Simulation summary

rubidium (Rb) [Im-3m, No. 229] was studied in PBEsol, where its electron-phonon resistivity at 300 K equals 13.7 μΩ·cm. Experiment gives Rb (Im-3m) a resistivity of 12.5 μΩ cm (DC).
Within r²SCAN+SOC, ordered In0.75Ga0.25N [Pm, No. 6] is found to have a computed bandgap of 0.34 eV.
Within PBE+SOC, hexagonal close-packed lutetium (uniaxial [0001] strain of -2%) is found to have an average DOS within approximately ±0.2 eV of the Fermi level of 1.521 states/eV per atom and a ⟨vF⟩ of 3.389 10⁵ m/s.
ordered Mg0.25Cd0.5Zn0.25S [P3m1, No. 156] was studied in PBEsol, where its εs equals 8.7.
Cs4BSe2I3 [C2/m, No. 12] was studied in r²SCAN, where its formation energy equals -1.34 eV/atom.
WMoC [I41md] was studied in r²SCAN, where its formation energy equals -0.05 eV/atom.
Within PBEsol, Na4H3F [Pm-3m, No. 221] is found to have a ⟨ε∞⟩ of 2.788, a directionally averaged long-wavelength refractive index of 1.670 and an optical birefringence (extraordinary minus ordinary) of 0.000.
ZrCO4 [I41/amd, No. 141] was studied in LDA, where its elastic tensor component C13 equals 173.2 GPa, its elastic tensor component C33 equals 612.3 GPa, its elastic tensor component C44 equals 134.2 GPa, its Poisson's ratio νH in the Hill approximation equals 0.284, its longitudinal wave speed cL in a polycrystal equals 8.856 km s⁻¹ and its shear sound speed (polycrystalline) equals 4.864 km s⁻¹.
Within r²SCAN+rVV10, technetium tetrachloride (TcCl4) [Cmmm, No. 65] is found to have a cell volume per atom of 23.7 Å3/atom. As measured, TcCl4 (Pbca) has a volume of 24.69 Å³/atom (diffraction).
Within r²SCAN, Nb2C [P-3m1] is found to have an average DOS within approximately ±0.2 eV of the Fermi level of 0.332 states/eV per atom, an isotropically averaged Drude plasma energy of 3.105 eV, an in-plane Drude plasma frequency of 3.006 eV, an ωp ∥ c of 3.295 eV, an orientationally averaged ρλ figure of merit of 25.58 10⁻¹⁶ Ω m² and a basal-plane resistivity scaling figure of merit (ρ0λ) of 27.12 10⁻¹⁶ Ω m².
Within r²SCAN, harmonic, GdMnOsH6 [F-43m, No. 216] (element: H) is found to have a lowest zone-center optical phonon frequency from r2SCAN (imaginary modes shown as negative) of 82 1/cm, a highest optical phonon frequency at the Gamma point calculated with r2SCAN without LO/TO splitting of 1920 1/cm, a lowest cell-doubling phonon frequency (r2SCAN, negative if imaginary) of 43 1/cm, a r2SCAN most negative phonon frequency (0 if no imaginary modes) of 0 1/cm, a highest frequency in the r²SCAN phonon dispersion of 1920 1/cm and a mean vibrational frequency from the r²SCAN functional of 714 1/cm.
Within PBE, dysprosium oxytelluride (Dy2O2Te) [I4/mmm, No. 139] ((001) biaxial strain, ε = -0.75%) is found to have an average DOS within approximately ±0.2 eV of the Fermi level of 2.612 states/eV per atom, a spin polarization P close to the Fermi level of -94.58 %, a maximum spin magnetic moment on a single atom of 4.738 μB, a strain energy Es of 1.301 meV/atom and an average in-plane stress (tensile positive) of -1.315 GPa.
A nanosheet of r-boron nitride [R3m, No. 160] (4-layer slab) was studied in rev-vdW-DF2, where its cleaving energy equals 0.39 J/m2.
Within PW91, B1 scandium arsenide is found to have a cell volume per atom of 20.7 Å3/atom. When it is measured, the volume is 20.39 Å³/atom (diffraction).
CaZnTi2O6 [R3, No. 146] was studied in DD-r²SCANH with spin-orbit coupling, where its computed bandgap equals 5.05 eV.
TiBH [R-3m, No. 166] was studied in phonons alone in r²SCAN, at 300 K, where its electron λ_mfp (300 K, r2SCAN) equals 24.5 nm.
Within r²SCAN0, rhombohedral LaAlO3 [R-3c] (+2% biaxial strain in the (0001) plane, other dimensions held) is found to have a computed bandgap of 6.76 eV. When unstrained LaAlO3 (R-3c) is measured, the band gap is 5.6 eV (single crystal, optical measurement).
PtSnO2 [R-3m, No. 166] (constrained to the PtCoO2 lattice) was studied in PBE (remark: doubtful), where its ⟨vF⟩ equals 5.291 10⁵ m/s.
ZnCo(SeO3)2 [Pnn2, No. 34] was studied in r²SCAN+U, where its crystal density equals 3.88 g/cc and its energy above the convex hull of competing phases equals 71 meV/atom.
Within PBE, UPTe [I4/mmm, No. 139] is found to have a largest atomic magnetic moment of 1.64 μB, a volume magnetization μ0M of 0.00 T, a modulus of the electron spin polarization P(EF) of 0.0 % and a min(E_non-FM) − EFM of -9 meV per magnetic atom. Measurements on it find an ordered moment of 1.4 μB (UGeTe type, for U) and a saturation moment per atom of 0.4567 μB (5 K, spontaneous moment from easy-axis magnetisation).
Within r²SCAN+rVV10, Cs2KSbF6 [P4/nmm] is found to have a formation energy of -2.85 eV/atom.
Rb2HgO2 [I4/mmm, No. 139] was studied in PBEsol, where its elastic tensor component C33 equals 79.89 GPa, its elastic tensor component C44 equals 8.76 GPa, its Poisson's ratio νH in the Hill approximation equals 0.308, its longitudinal wave speed cL in a polycrystal equals 2.837 km s⁻¹, its shear sound speed (polycrystalline) equals 1.493 km s⁻¹ and its Debye temperature derived from elastic moduli equals 172.2 K.
Within PBE, Na2PtIn [F-43m] is found to have a cell volume per atom of 20.4 Å3/atom.
Within r²SCAN, ordered Ga0.5Al0.5P [P3m1, No. 156] (ε = -3% along [11-20], all other strain components zero) is found to have an εs of 10.2.